SrHfO₃ in Cmcm (under biaxial strain of -1.5% in the (001) plane) was studied in r²SCAN-L, where its average volume per atom equals 13.1 Å³/atom. KAgMnCl₆ in P312 was studied in HISS, where its average volume per atom equals 28.8 Å³/atom. Within r2SCAN, FeAsTe in P2₁/c is found to have an average volume per atom of 17.9 Å³/atom. Within r2SCAN, MgTi₃Ni₄ in R3̄m is found to have an average volume per atom of 13.5 Å³/atom. In₂Ga₂P₃Sb in Amm2 was studied in PBEsol+D3(BJ), where its average volume per atom equals 24.0 Å³/atom. TeCl₄ in C2/c was studied in PBEsol, where its average volume per atom equals 33.4 Å³/atom. In experiments on TeCl4 (C2/c), the volume is 30.23 Å³/atom (diffraction). Within MACE-MPA-0 (machine-learned potential), FePt₃Ni₁₂ in P4/mmm is found to have an average volume per atom of 12.0 Å³/atom. Within PET-OMat-S (machine-learned potential), CoNi₃Ge₂ in P4mm is found to have an average volume per atom of 12.3 Å³/atom. In5P2As3 in I-4m2 (+1.6% biaxial strain in the (110) plane) was studied in PBEsol, where its average volume per atom equals 27.4 Å³/atom. C₄F₆ in R3̄m was studied in HSE06+D3, where its average volume per atom equals 13.9 Å³/atom. Within r2SCAN, La2H4Se in R-3m is found to have an average volume per atom of 15.4 Å³/atom. Within r2SCAN, HfVOsAl in F4̄3m is found to have an average volume per atom of 15.8 Å³/atom. Within r²SCAN+U, FeGeIrO₆ in P3̄1c is found to have an average volume per atom of 10.2 Å³/atom. Within r2SCAN, CuAu-ordered In₀.₅Ga₀.₅P in P4̄m2 is found to have an average volume per atom of 22.9 Å³/atom. Within r2SCAN, Sr2Y2CP2 in I4/mmm is found to have an average volume per atom of 25.0 Å³/atom. Ba₃InAs₃ in Cmce was studied in r²SCAN+rVV10, where its average volume per atom equals 34.2 Å³/atom. In the lab, Ba3InAs3 (Pnma) shows a volume of 32.86 Å³/atom (diffraction). UCoGa₅ in P4/mmm (under biaxial strain of +0.5% in the (001) plane) was studied in r2SCAN, where its average volume per atom equals 16.8 Å³/atom. Experiment gives unstrained UCoGa5 (P4/mmm) a volume of 17.21 Å³/atom (diffraction). Nb₄SnAuC₂ in C2/m was studied in HSE06, where its average volume per atom equals 15.2 Å³/atom. Ca₂Ir₂Ge₂B in C2/m was studied in r2SCAN, where its average volume per atom equals 18.6 Å³/atom. Within r²SCAN+rVV10, Mo3I8 in P-3m1 is found to have an average volume per atom of 33.7 Å³/atom. SrLa₇ in Fm3̄m was studied in r2SCAN, where its average volume per atom equals 38.8 Å³/atom. WAlS₄ in C2/m was studied in PBEsol, where its average volume per atom equals 17.7 Å³/atom. wurtzite ZnTe (under 0.5 GPa) was studied in r2SCAN, where its average volume per atom equals 28.3 Å³/atom. Experimentally, ZnTe (P63mc) at ambient pressure has a volume of 27.59 Å³/atom (diffraction). CaMn4Ga8 in I4/mmm was studied in r2SCAN, where its average volume per atom equals 16.2 Å³/atom. Within r2SCAN, MoPdP₂ in P6₃/mmc is found to have an average volume per atom of 15.1 Å³/atom. Cs₂SnTeSe₂ in C2/m was studied in r²SCAN+rVV10, where its average volume per atom equals 42.6 Å³/atom. Within r²SCAN+U+rVV10, Fe(CO₃)₂ in P3̄ is found to have an average volume per atom of 10.2 Å³/atom. Ag₂Ga₁₂Te₁₉ in P1 was studied in r²SCAN+rVV10, where its average volume per atom equals 32.8 Å³/atom. Within r²SCAN+rVV10, Ca₃Mg₇Pd₄ in C2/m is found to have an average volume per atom of 21.6 Å³/atom. ScCu₄Au in F4̄3m was studied in r2SCAN, where its average volume per atom equals 13.7 Å³/atom. HfSnO₄ in Cmmm was studied in r2SCAN, where its average volume per atom equals 12.3 Å³/atom. Sr₂CuRuO₆ in C2/m was studied in r2SCAN, where its average volume per atom equals 11.9 Å³/atom.